Calculated properties

CuCrO₂ (space group R-3m, no. 166) was studied in revPBE, where its elastic modulus C33 equals 410 GPa, its elastic modulus C44 equals 31.9 GPa and its elastic modulus C66 equals 62.4 GPa. As measured, it has a C33 of 470 GPa (experimental value quoted from Aktas et al.).
Nb₃Mo₃SnGe (space group R3, no. 146) was studied in DFT-PBEsol, where its elastic modulus C33 equals 339.2 GPa, its elastic modulus C44 equals 120.2 GPa, its Voigt-Reuss-Hill Poisson ratio ν_VRH equals 0.285, its polycrystalline P-wave velocity equals 6.118 km/s, its S-wave velocity of the polycrystalline material equals 3.357 km/s and its elastic Debye temperature θD equals 438.7 K.
Within RPBE, zircon-type HoVO₄ is found to have an elastic modulus C33 of 278 GPa, an elastic modulus C44 of 43.1 GPa and an elastic modulus C66 of 20.4 GPa. When HoVO4 (I41/amd) is measured, the C33 is 310.5 GPa, the C44 is 48.5 GPa and the C66 is 16.1 GPa.
beta-PdH was studied in r2SCANh, where its elastic modulus C33 equals 215 GPa, its elastic modulus C44 equals 66.8 GPa and its elastic modulus C66 equals 66.8 GPa.
Zr₂CuAs₂ (space group P6₃/mmc, no. 194) was studied in DFT-PBEsol, where its elastic modulus C33 equals 151.7 GPa, its elastic modulus C44 equals 84.94 GPa, its Voigt-Reuss-Hill Poisson ratio ν_VRH equals 0.315, its polycrystalline P-wave velocity equals 5.332 km/s, its S-wave velocity of the polycrystalline material equals 2.774 km/s and its elastic Debye temperature θD equals 356.1 K.
Within DFT-PBEsol, zinc-blende InAs is found to have an elastic modulus C33 of 78.6 GPa, an elastic modulus C44 of 35.6 GPa and an elastic modulus C66 of 35.6 GPa. In the lab, it shows a C44 of 39.5 GPa (cubic, single crystal, 298 K).
dhcp La (space group P6₃/mmc, no. 194) was studied in rVV10, where its elastic modulus C33 equals 55.9 GPa, its elastic modulus C44 equals 14.4 GPa and its elastic modulus C66 equals 15.2 GPa.
Hf4MoIr3 (space group I4/mmm) was studied in DFT-PBEsol, where its elastic modulus C33 equals 367.6 GPa, its elastic modulus C44 equals 84.66 GPa, its Voigt-Reuss-Hill Poisson ratio ν_VRH equals 0.316, its polycrystalline P-wave velocity equals 4.476 km/s, its S-wave velocity of the polycrystalline material equals 2.321 km/s and its elastic Debye temperature θD equals 300.3 K.
hexagonal CdS was studied in r2SCAN+rVV10, where its elastic modulus C33 equals 93.8 GPa, its elastic modulus C44 equals 13.9 GPa and its elastic modulus C66 equals 15.0 GPa. Experiment gives CdS (P63mc) a C33 of 93.8 GPa (wurtzite, 300 K), a C44 of 14.7 GPa (hexagonal, single crystal, 293 K, ultrasonic) and a C66 of 16.2 GPa (hexagonal, class 6mm).
Within vdW-DF2, ferroelectric NaNO₂ is found to have an elastic modulus C33 of 67.2 GPa, an elastic modulus C44 of 13.0 GPa and an elastic modulus C66 of 10.2 GPa.
LaCoGa2Bi (space group P4/mmm) was studied in DFT-PBEsol, where its elastic modulus C33 equals 126.7 GPa, its elastic modulus C44 equals 22.08 GPa, its maximum zone-centre phonon frequency ω_max of the modelled cell equals 306.0 cm⁻¹, its Voigt-Reuss-Hill Poisson ratio ν_VRH equals 0.318, its polycrystalline P-wave velocity equals 3.769 km/s and its S-wave velocity of the polycrystalline material equals 1.949 km/s.
Within DFT-HSE06, Al₇AsSb₆ (space group I-4m2, no. 119) is found to have an elastic modulus C33 of 89.77 GPa, an elastic modulus C44 of 42.76 GPa, a Voigt-Reuss-Hill Poisson ratio ν_VRH of 0.256, a Vickers hardness (empirical model) of 5.134 GPa, a polycrystalline P-wave velocity of 4.995 km/s and a S-wave velocity of the polycrystalline material of 2.860 km/s.
Within DFT-r2SCAN, hexagonal NbSi₂ is found to have an elastic modulus C33 of 468.6 GPa, an elastic modulus C44 of 144.2 GPa, a Voigt-Reuss-Hill Poisson ratio ν_VRH of 0.176, a polycrystalline P-wave velocity of 8.260 km/s, a S-wave velocity of the polycrystalline material of 5.179 km/s and an elastic Debye temperature θD of 695.3 K. In the lab, NbSi2 (P6422) shows a C33 of 468 GPa (single crystal, resonant ultrasound spectroscopy), a C44 of 145.3 GPa (single crystal, resonant ultrasound spectroscopy), a Poisson's ratio of 0.18 (295 K, resonant ultrasound) and a Debye temperature of 608 K (calorimetric, low-temperature specific heat).
Within DFT-r2SCAN, ZrFeSi (space group P4/nmm, no. 129) (lattice fixed to that of LuFeSi) is found to have an elastic modulus C33 of 181.2 GPa, an elastic modulus C44 of 61.45 GPa, a Voigt-Reuss-Hill Poisson ratio ν_VRH of 0.202, a polycrystalline P-wave velocity of 5.947 km/s, a S-wave velocity of the polycrystalline material of 3.634 km/s and an elastic Debye temperature θD of 469.4 K.
TiB2 (space group P6/mmm) (on the lattice of CrB2) was studied in DFT-r2SCAN, where its elastic modulus C33 equals 620.9 GPa, its elastic modulus C44 equals 352.3 GPa, its Voigt-Reuss-Hill Poisson ratio ν_VRH equals 0.144, its polycrystalline P-wave velocity equals 12.72 km/s, its S-wave velocity of the polycrystalline material equals 8.203 km/s and its elastic Debye temperature θD equals 1349 K. Measurements on unstrained TiB2 (P6/mmm) find a C33 of 458.1 GPa (single crystal, 300 K), a Poisson's ratio of 0.111 (single crystal, 300 K, rectangular parallelepiped resonance), a longitudinal speed of sound of 10.79 km/s (ceramic, sample density 4.36 g/cm3), a transverse speed of sound of 7.31 km/s (typical polycrystalline ceramic, density 4.48 g/cm3) and a Debye temperature of 1217 K (from elastic constants, resonant ultrasound spectroscopy). Measurements on unstrained TiB2 (hexagonal, P6/mmm) find a C44 of 250 GPa (single crystal, 298 K).
TiNbAu (space group P4/nmm) was studied in DFT-PBEsol, where its elastic modulus C33 equals 248.6 GPa, its elastic modulus C44 equals 53.61 GPa, its Voigt-Reuss-Hill Poisson ratio ν_VRH equals 0.348, its polycrystalline P-wave velocity equals 4.661 km/s, its S-wave velocity of the polycrystalline material equals 2.250 km/s and its elastic Debye temperature θD equals 294.1 K.